Simulation summary

r2SCAN+rVV10 predicts that Ag(XeF2)2(PF6) (space group I4/mcm) has an rms vibrational amplitude of fluorine in the c direction at 298 K of 0.184 Å and a √⟨u_⊥c²⟩ of F at 298 K of 0.184 Å.
r2SCAN+U predicts that InCrSbO6 (space group #102) has an electron effective mass m* of 7.60 m₀.
r²SCAN predicts that Ca2TaPt3Si4 (space group P-4m2) has an electric field gradient V_zz at Ca of 0.95 ×10²¹ V/m², an EFG asymmetry parameter η at the Ca site of 0.69, a Ca quadrupolar coupling constant C_Q (absolute value) of 0.942 MHz, a highest-frequency Ca NQR line of 0.192 MHz and an EFG asymmetry parameter η at the Ta site of 0.00.
r²SCAN gives CuFeO(PO4) (space group #62) a K_0 of 146 GPa.
r²SCAN gives TiRuZn (space group #107) a ΔE_hull of 68 meV/atom, an energy of cohesion of 4.66 eV atom⁻¹ and a ρ of 8.27 g/cm³.
HSE06 predicts that C5H11CoNO7S (space group #4) has an electronic dielectric constant of 2.60, a real part of the refractive index of 1.61, a n_max − n_min of 0.053, a below-bandgap Fresnel reflectance of 0.055 and an electronic contribution to the polarizability of 19.3 Å³ per formula unit.
r²SCAN gives HfZr2AuN (space group #123) a CIELAB lightness L* of 78, a CIE a* of 0.00, a b* value of -3 and a metric chroma C*_ab of 3.
HSE06 predicts that Cl incorporated on the O sublattice in LaY7O12 (space group #15) (at (0.13, 0.36, 0.03), Wyckoff 8f) has a (+1/0) level relative to the valence band maximum of 4.64 eV, a (+1/0) level's depth below the conduction band minimum of 0.93 eV, a (0/−1) level relative to the valence band maximum of 5.28 eV and a (0/−1) level's depth below the conduction band minimum of 0.29 eV.
HSE06 gives the complex formed by B incorporated on the Be sublattice and Li incorporated on the Be sublattice in α-beryllia (remark: some electrons of B_Be–Li_Be(-4) may be the host's own; B_Be–Li_Be(-4) may not be converged) a (−2/−4) level relative to the valence band maximum of 9.00 eV and a (−2/−4) level's depth below the conduction band minimum of 0.58 eV.
r²SCAN gives TiPtIn (space group #189) a Ti spin moment magnitude (with SOC) of 0.56 μB.
r2SCAN+rVV10 gives C24H16Cu2FeI4N8 (space group P-1) a stiffness matrix element C44 of 11.9 GPa, a stiffness matrix element C55 of 6.9 GPa, a stiffness matrix element C66 of 4.8 GPa, a stiffness matrix element C14 of 7.7 GPa, a stiffness matrix element C15 of -1.9 GPa and a stiffness matrix element C16 of -2.8 GPa.
r2SCAN+rVV10 predicts that YZrTe3 (space group #11) has a total magnetic moment per atom of 0.00 μ_B/atom.
r²SCAN gives ZnInAlO4 (space group Cmcm) an In quadrupolar coupling constant C_Q (absolute value) of 142 MHz, a highest-frequency In NQR line of 23.7 MHz, an electric field gradient V_zz at Al of 1.53 ×10²¹ V/m², an EFG asymmetry parameter η at the Al site of 0.73, an Al quadrupolar coupling constant C_Q (absolute value) of 5.43 MHz and a highest-frequency Al NQR line of 1.50 MHz.
r2SCAN+rVV10 gives a-Ge18Te44Se38 (remark: a learned potential made the glass; this method failed its lab check; its conductivities tend to be low) an AF thermal conductivity at 100 K of 0.120 W m⁻¹ K⁻¹, an AF thermal conductivity at 150 K of 0.125 W m⁻¹ K⁻¹, an AF thermal conductivity at 200 K of 0.127 W m⁻¹ K⁻¹, an AF thermal conductivity at 250 K of 0.128 W m⁻¹ K⁻¹, an AF thermal conductivity at 400 K of 0.129 W m⁻¹ K⁻¹ and an AF thermal conductivity at 500 K of 0.129 W m⁻¹ K⁻¹.
r2SCAN+rVV10 gives Ba2Au2Bi3 (space group #12) a Fermi-level density of states g(E_F) in the presence of SOC of 0.34 per eV per atom.
r2SCAN+rVV10 with HSE06 band edges predicts that cubic SrTiO3(110)/orthorhombic Ca2SnO4(101) has an E_v(SrTiO3) - E_v(Ca2SnO4) of 0.344 eV and an E_c(SrTiO3) - E_c(Ca2SnO4) of -0.795 eV.
r²SCAN gives Mg2Pt4Cu3 (space group #12) an average QTAIM charge of Mg of 1.63 e, an average QTAIM charge of Pt of -0.91 e and an average QTAIM charge of Cu of 0.13 e.
r2SCAN+rVV10 predicts that Tl2SnCl5F (space group #107) has an electron effective mass m* of 0.52 m₀.
mTASK predicts that MgMoRuIr (space group #216) has a calculated band-gap energy of 0.00 eV.
r2SCAN+rVV10 gives Tl6ICl5 (space group #12) an average QTAIM charge of Tl of 0.70 e, an average QTAIM charge of I of -0.56 e and an average QTAIM charge of Cl of -0.73 e.
r²SCAN gives Ti7MoN8 (space group #225) (remark: In frozen waves, with the same functional and other k-points, the mode nearest to the one at 48i cm⁻¹ lies at 81i, so that frequency is doubtful) a pressure coefficient of the highest-frequency mode of 3.3 cm-1/GPa, a mode Grüneisen parameter γ of the highest optical phonon of 1.60, a minimum mode Grüneisen parameter for frequencies at or above 50 cm-1 of 1.39 and an incompressibility of 304 GPa.
PBEsol gives the (112) surface of BaAg3Al5 (space group Cmcm) a work function φ of 3.75 eV.
r2SCAN0 gives Zr2Te3SeCl4 (space group Cm) (+3% shear strain between [100] and [010]) a calculated lowest direct bandgap of 2.419 eV, a strain energy of 2.187 meV/atom and a stress in shear of 0.772 GPa.
r²SCAN gives a neutral Nb-site vacancy in K3Sr2NbO6 (space group #70) a ΔM_tot per vacancy of 1 μB.
r2SCAN+SOC gives hole-type charge carriers in CaAg2SiTe4 (space group #121) a peak τ-scaled power factor σS²/τ at room temperature of 9.1 ×10¹⁰ W/(m K² s), a peak τ-scaled power factor σS²/τ at 600 K of 26 ×10¹⁰ W/(m K² s) and a peak τ-scaled power factor σS²/τ at 900 K of 38 ×10¹⁰ W/(m K² s).
G0W0 from r2SCAN gives KFeSiO4 (space group #9) (start: r²SCAN) a G0W0 quasiparticle band gap (r2SCAN starting point) of 5.24 eV, a minimum direct quasiparticle gap within a single spin channel (G_0W_0, r²SCAN starting point) of 5.24 eV, a spin splitting of the conduction band edge (r2SCAN+G0W0) of 0.00 eV and a valence band edge spin splitting (G0W0 on r2SCAN) of 0.00 eV.
r²SCAN predicts that Co2ZnAl (space group Fm-3m) has a plasma frequency ω_p of 4.50 eV, a root mean square (RMS) electron velocity on the Fermi surface of 5.35 ×10⁵ m/s and a ρ_0 × λ of 13.3 ×10⁻¹⁶ Ω m².
r²SCAN predicts that BaBr2·H2O (space group #62) has a stiffness matrix element C44 of 7.5 GPa, a stiffness matrix element C55 of 9.1 GPa and a stiffness matrix element C66 of 11.3 GPa.
r²SCAN gives Sc3Pd4Ga (space group #123) a mean Bader basin volume V_Bader of Sc of 10.5 Å^3, a mean Bader basin volume V_Bader of Pd of 22.2 Å^3 and a mean Bader basin volume V_Bader of Ga of 15.3 Å^3.
r²SCAN predicts that SrZn2SnGe (space group #107) has a Fermi-level density of states g(E_F) in the presence of SOC of 0.21 per eV per atom.
LDA predicts that C12H16NiO2S8 (space group P-1) has an average volume per atom of 11.0 Å^3/atom. In experiments on it, the volume is 12.35 Å³/atom (150 K, diffraction).
HSE06+BSE gives ZnO2 (space group Pa-3) (+3% uniaxial strain along [110], other dimensions held) an E_B of the lowest-lying direct exciton of 1.277 eV, an E_X (lowest bright state) of 3.144 eV, a R at 589 nm of 10.49 % and a real part of the complex refractive index at 589 nm of 1.958.